Calculated properties

According to r²SCAN, HfZrTiNi2Pd2As4 [Pm] has a volume of 16.6 Å³ per atom.

According to r²SCAN, Zn3N4Te [Pmn21] has a volume of 12.6 Å³ per atom.

According to r²SCAN, ZrRhPdAu [Pmmm] (+1.6% uniaxial strain along [010]) has a volume of 16.4 Å³ per atom.

At the GGA-PBEsol level, hexagonal Nb<sub>4</sub>GaC<sub>2</sub>P [#187] shows a volume of 13.8 Å³ per atom.

At the r2SCAN+rVV10 level, Rb2Co3Ga13 [Pmma] shows a volume of 18.5 Å³ per atom.

At the GGA-PBEsol level, rhombohedral BaSbO<sub>3</sub> [#148] (-2.25% biaxial strain in the (11-20) plane) shows a volume of 14.7 Å³ per atom.

At the r2SCAN+U level, monoclinic CaMo(PO<sub>4</sub>)<sub>2</sub> [#12] shows a volume of 12.6 Å³ per atom.

At the HISS level, Sr2AsBr [R-3m, No. 166] shows a volume of 33.2 Å³ per atom.

According to r2SCANh, D03 Fe3Ga [Fm-3m] has a volume of 12.6 Å³ per atom. Experimentally, Fe3Ga (Pm-3m) has a volume of 12.67 Å³/atom (diffraction).

According to r²SCAN, monoclinic VPd<sub>6</sub>Au<sub>3</sub> [#11] has a volume of 15.6 Å³ per atom.

According to r2SCAN+D3(BJ), monoclinic Ta<sub>5</sub>S<sub>8</sub> [#12] has a volume of 17.9 Å³ per atom.

At the r²SCAN level, tetragonal LaRhPtSn<sub>2</sub> [#129] shows a volume of 22.2 Å³ per atom.

According to r²SCAN, Ba2SrCa6 [C2/m] has a volume of 49.7 Å³ per atom.

According to GGA-PBEsol, orthorhombic IrRu<sub>5</sub> [#65] (-3% biaxial strain in the (001) plane) has a volume of 13.0 Å³ per atom.

According to GGA-PBEsol, PbCdSnS3 [P3m1] has a volume of 23.0 Å³ per atom.

According to GGA-PBEsol, orthorhombic Mg<sub>2</sub>Hg<sub>2</sub>S<sub>3</sub>Te [#47] has a volume of 21.2 Å³ per atom.